DFT results

CsYbCl$_3$ [Pm$\bar{3}$m] by r²SCAN+rVV10 -> formation energy -2.6 eV/atom
La$_5$MgCu$_4$ [P4/mmm] by r²SCAN -> mean Bader basin volume (La) 25.7 Å³, mean Bader basin volume (Mg) 29.2 Å³, mean Bader basin volume (Cu) 24.9 Å³
arsenic(III) selenide [P$\bar{1}$], As interstitial by r²SCAN+rVV10 with HSE06 band edges -> unpaired electrons (charge +1) 0.00, unpaired electrons (charge 0) 1, unpaired electrons (charge -1) 0.00
Cr$_2$Pt$_9$Au [P4/mmm] by r²SCAN -> mean Bader basin volume (Cr) 9.4 Å³, mean Bader basin volume (Pt) 16.4 Å³, mean Bader basin volume (Au) 15.7 Å³
TlGdZnS3 [Cmcm] by r²SCAN+rVV10 -> largest spin moment within a sphere 6.96 μB, best other order less best altermagnet -1.6 meV per magnetic atom
hexagonal delafossite ScCuO$_2$, pressure: 7.5 GPa by DFT-LDA -> volume 12 Å³/atom [measured: ScCuO2 (P63/mmc) at ambient pressure: volume 12.79 Å³/atom (300 K, diffraction)]
CaFe$_2$SiP [I4mm], (100) surface plane, film 7.7 angstroms in thickness by r²SCAN -> density of states within about 0.2 eV of the Fermi level 0.448 states/eV per atom, spin polarisation near the Fermi level 7.52 %, largest spin moment on one atom 2.269 μB
TaVAl [Imma], neutral antisite vanadium on the Ta sublattice, 36-atom supercell by r²SCAN+SOC -> density of states within about 0.4 eV of the Fermi level 0.780 states/eV per atom
bismuth zinc oxyborate [Pba2] by r²SCAN -> static dielectric constant 20 [measured: static permittivity 18.3 (orthorhombic, single crystal, 298 K, component eps33, constant stress)]
BaPdPtSn2 [I-4m2] by r²SCAN -> absorption of a small sphere in water (400 to 700 nm) 26 μm²/μm³, absorption of a small sphere in water (700 to 1350 nm) 7.9 μm²/μm³
BaRh$_3$Si$_6$ [Cmcm] by r²SCAN -> interband ε2 (3 eV) 15, interband ε2 (5 eV) 11
KGe(CO3)(PO4) [P21] by r²SCAN -> energy above hull 12 meV/atom, cohesive energy 5.22 eV/atom, density 3.15 g/cm³
ZrAg$_4$ [C2/m] by HSE -> density of states within about 0.4 eV of the Fermi level 0.380 states/eV per atom
La$_2$Ag$_2$In [P4/mbm] by r²SCAN -> absorption of a small sphere in water (400 to 700 nm) 20 μm²/μm³, absorption of a small sphere in water (700 to 1350 nm) 6.6 μm²/μm³
TlSbTe2 [P21/c] by HSE -> computed least direct gap 0.59 eV, computed band gap with spin-orbit coupling 0.49 eV
Sc$_2$Co$_5$SnB$_2$ [P4/mbm] by r²SCAN -> computed band gap 0.0 eV
HfNb2TaN4 [P3m1] by HSE -> density of states within about 0.2 eV of the Fermi level 0.152 states/eV per atom
K$_2$WCl$_2$F$_4$ [C2/m] by r²SCAN+U -> mean Bader charge (K) 0.90 e, mean Bader charge (W) 2.58 e, mean Bader charge (Cl) -0.69 e, mean Bader charge (F) -0.75 e
NpWO$_6$ [R$\bar{3}$] by r²SCAN+U, with HSE06's ε∞ -> static dielectric constant 129
CrMn [Pm$\bar{3}$m] by r²SCAN -> magnetic moment 0.4 μB/atom
vanadium(III) oxyfluoride [P4$_1$2$_1$2], (001) surface plane, film 6.1 angstroms in thickness by r²SCAN -> surface electron affinity 3.7 eV
MgS(100)/PbSb$_2$O$_6$(10$\bar{1}$2) interface by r²SCAN+rVV10 -> work of separation 1.08 J/m², shortest distance across 1.98 Å, interface dipole -0.778 eV
Mg$_2$Ge(110)/hexagonal CdS(10$\bar{1}$0) interface by r²SCAN+rVV10 -> work of separation 0.77 J/m², shortest distance across 2.46 Å, interface dipole -1.24 eV
Al(100)/monoclinic Ga$_2$O$_3$(100) interface by r²SCAN+rVV10 (remark: this method failed a lab check: work of separation) -> work of separation 0.643 J/m²